Formula & Symmetry & System & Functional & Remark & Electronic heat capacity coefficient γ [mJ/(mol K²)] & measured \\
\hline
BNi2 & P63/mmc & - & PBEsol+DMFT & - & 5.175 & - \\
Lu2NiRh & P4/mmm & - & PBEsol+DMFT & - & 5.308 & - \\
CrHf2Rh & P4/mmm & - & PBEsol+DMFT & - & 11.816 & - \\
CoNiRu & I4mm & - & PBEsol+DMFT & - & 21.594 & - \\
OSc2Ti & P63/mmc & using the Sc2ZrO cell parameters & PBEsol+DMFT & - & 13.328 & - \\
Ti3W5 & Im-3m & - & PBEsol+DMFT & - & 29.032 & - \\
Co5TaTi4 & P4/mmm & - & PBEsol+DMFT & - & 49.59 & - \\
AuIn4Ni2 & R-3m & - & PBEsol+DMFT & - & 8.820 & - \\
AlLa2Rh2Si & P4mm & - & PBEsol+DMFT & - & 6.486 & - \\
N4Ti4Zr & I4/m & - & PBEsol+DMFT & - & 11.142 & - \\
VW3 & Immm & -2.4% (010) biaxial strain & PBEsol+DMFT & - & 4.308 & - \\
BCFeTi & P4/nmm & - & PBEsol+DMFT & not the ground state & 12.304 & - \\
CTa2V & P63/mmc & - & PBEsol+DMFT & - & 15.172 & - \\
B2Ru & Pmmn & - & PBEsol+DMFT & - & 1.476 & Sommerfeld coefficient 1.65 mJ/(mol K²) (from 0.085 to 3 K, from the heat capacity, on a polycrystal) \\
PdPtRu6 & Fm-3m & - & PBEsol+DMFT & - & 27.504 & - \\
AgFeSe4Sn & Imma & -1% (001) biaxial strain & PBEsol+DMFT & - & 29.232 & - \\